With r2SCAN+rVV10, we obtain for amorphous Si65La30B5 oxynitride with 15% N (remark: a learned potential made the glass) a longitudinal speed of sound of 5.31 km s⁻¹ and a transverse sound speed cT of 2.98 km s⁻¹. With vdW-DF-cx, we obtain for W (Im-3m) a longitudinal sound speed of 5.25 km s⁻¹, a S-wave velocity VS of 2.85 km s⁻¹ and a TD of 377 K. Measurements on W (Im-3m) find a longitudinal speed of sound of 5200 m/s (typical value), a transverse speed of sound of 2870 m/s (bcc) and a Debye temperature of 315 K (calorimetric, fit at T near theta/2). Calculations on Au₂LaGe₂ (I4/mmm, #139) with GGA-PBEsol yield a longitudinal sound speed of 3.76 km s⁻¹, a S-wave velocity VS of 1.88 km s⁻¹ and a TD of 229 K. Calculations on NbFeSb (F-43m) with MS2 yield a longitudinal sound speed of 5.87 km s⁻¹, a S-wave velocity VS of 3.22 km s⁻¹ and a TD of 412 K. Measurements on NbFeSb (F-43m) find a Debye temperature of 375 K (polycrystal, calorimetric, C/T vs T² fit below 11 K). Calculations on CaBi2 (Cmcm) with vdW-DF3-opt2 yield a longitudinal sound speed of 2.87 km s⁻¹, a S-wave velocity VS of 1.55 km s⁻¹ and a TD of 163 K. In the lab, it shows a Debye temperature of 157 K (orthorhombic ZrSi2 type, single crystal, calorimetric, low-temperature specific heat in 500 Oe). With BLYP, we obtain for A15 AuNb₃ a longitudinal sound speed of 4.61 km s⁻¹, a S-wave velocity VS of 2.08 km s⁻¹ and a TD of 252 K. Measurements on AuNb3 (Pm-3n) find a Debye temperature of 280 K (A15, calorimetric). With vdW-DF-cx, we obtain for bcc vanadium a longitudinal sound speed of 6.01 km s⁻¹, a S-wave velocity VS of 2.19 km s⁻¹ and a TD of 303 K. In experiments on it, the longitudinal speed of sound is 6.078 km/s (cubic, 0 K), the transverse speed of sound is 2.78 km/s (polycrystal, 295 K, ultrasonic interferometry) and the Debye temperature is 383 K (A2). With r2SCAN+rVV10, we obtain for a-Si-B-O-N (cation ratio Si:B = 69:31, N/(N+O) = 0.45) (remark: a learned potential made the glass) a longitudinal speed of sound of 7.50 km s⁻¹ and a transverse sound speed cT of 4.39 km s⁻¹.